First-principles data

According to DFT-r2SCAN, Co3 Ru1 (No. 187) has an E_f of 0.1 eV/atom. According to r²SCAN+rVV10 and r²SCAN, Cu1 Sc1 Se2 Sr1 Te1 (No. 63) has a Fröhlich α (electrons) of 1.66, a binding energy of the electron polaron of 41 meV, an electron polaron mass of 1.2 m_0, a Fröhlich polaron coupling constant for holes of 1.21, a polaron binding energy Ep (holes) of 30 meV and a h⁺ polaron eff. mass of 0.52 m_0. At the DFT-r2SCAN level, Zr5NbRu4 (P4/mmm) shows a color coordinate L* of 78, an a* value of 2, a color parameter b* of 3 and a C*ab of 4. At the DFT-r2SCAN level, Al1 B2 Ca2 Rh5 (No. 127) shows a bare intraband plasma frequency ħω_p of 3.73 eV, a smallest principal Drude plasma energy ħω_p of 3.44 eV, a lowest plasmon frequency of 13.18 eV, an opaque-surface solar absorptance α_sol of 46 %, a daylight transmittance of a 10 nm film of 32 % and a spectral width of the hyperbolic regime of 0.00 eV. According to PET-OMat-S (machine-learned potential), Mo2 Ta1 (No. 227) has a volume per atom of 17 Å³/atom. At the DFT-PBEsol level, Ag2 Ga1 In1 Se1 Te3 (No. 1) (at 6 GPa) (remark: doubtful: this method may have relaxed the cell to another structure than the given one) shows a calculated direct gap Eg,dir of 0.383 eV. According to DFT-HSE06, B3 N4 Sc1 (No. 215) has a calculated Eg of 4.2 eV. At the HISS level, Au1 Fe4 Hf1 (No. 216) shows a calculated Eg of 0.0 eV. According to rSCAN, orthorhombic CdP2 has a volume per atom of 23 Å³/atom. Measurements on it find a volume of 23.07 Å³/atom (diffraction). According to DFT-PBEsol, C1 Ge1 Si6 (No. 156) (+1% (0001) biaxial strain) has a lowest ω_opt(Γ) (< 0 if imaginary) of 62.15 1/cm. According to r²SCAN+rVV10, B1 Se1 Ta1 (No. 166) has an E_f of -0.9 eV/atom. At the DFT-r2SCAN level, Hf1 N4 Zr2 (No. 62) shows a volume per atom of 12 Å³/atom.